- Mn3Pt (space group P-4m2), at 300 K: r²SCAN cubic forces at classical thermal displacements percent of harmonic 16, four phonon percent of heat carrying phonons scattering 6, tunnelling percent of conductivity 3
- LaRhNiSnSb (space group P4/nmm), -3% biaxial strain in the (100) plane: BEEF-vdW density of states within about 0.2 eV of the Fermi level 0.707 states/eV per atom, energy relative to the unstrained cell 22.83 meV/atom, mean in-plane stress, positive in tension -5.942 GPa
- Tl2Ag3P3O12 (space group C2/c): r²SCAN hole mass (at 18° from the normal to the bc plane) 4.2 m_e, hole mass (along b) 31 m_e, hole mass (at 18° from c) 43 m_e
- B3Sb2As (space group P3m1): rSCAN electron effective mass 0.30 electron masses
- AlPO4 (space group P6222): DD-RSH-CAM calculated smallest direct gap 10.80 eV
- FeScC2(100) slab (space group P4/nmm), FeScC2-terminated, with FeScC2 beneath: r²SCAN tensile surface stress averaged over directions 1.7 N/m
- PtY8Ge3Te4 (space group R-3m): r2SCAN+rVV10 mean Bader charge (Y) 1.74 e, mean Bader charge (Pt) -2.06 e, mean Bader charge (Ge) -2.09 e, mean Bader charge (Te) -1.40 e
- hexagonal LaBr3(0001) slab, d_slab = 11.1 Å: sX-LDA calculated band gap 4.1 eV; vs observed: bulk LaBr3 (P63/m): band gap = 5.9 eV
- SnNiIr2 (space group P4/mmm): LAK calculated band gap 0.0 eV
- In2Se3 (space group Imm2), Zn atom occupying an In lattice site (Zn_In): HSE (remark: further charges may be stable) transition level above valence band (0/-1) 0.37 eV, transition level below conduction band (0/-1) 0.76 eV
- Ta4Ba3O12 (space group Im-3m): r²SCAN magnetic moment 0.0 μB per atom
- Sr3PbO4 (space group Amm2), +3% biaxial strain in the (100) plane: r²SCAN lowest optical phonon at the zone centre (negative if imaginary) -98.32 cm⁻¹, mean electronic relative permittivity 4.686, long-wavelength refractive index (mean over directions) 2.165
- TaZrScO6 (space group P42nm), under biaxial strain of +1.2% in the (001) plane: GGA-PBEsol (remark: without LO-TO splitting) highest zone-center phonon 798 cm⁻¹
- Zr3ScN5 (space group P21/m): r²SCAN volume 13 Å³ per atom
- LiIn4Al3As6Te2 (space group P-4m2): r2SCAN+rVV10 density 4.83 g/cm³, energy above competing phases 27 meV/atom, cohesive energy 3.45 eV/atom
- GaY5Se4 (space group I4/m): r²SCAN band centre from the Fermi level (filled shells, Se 4p) -4.95 eV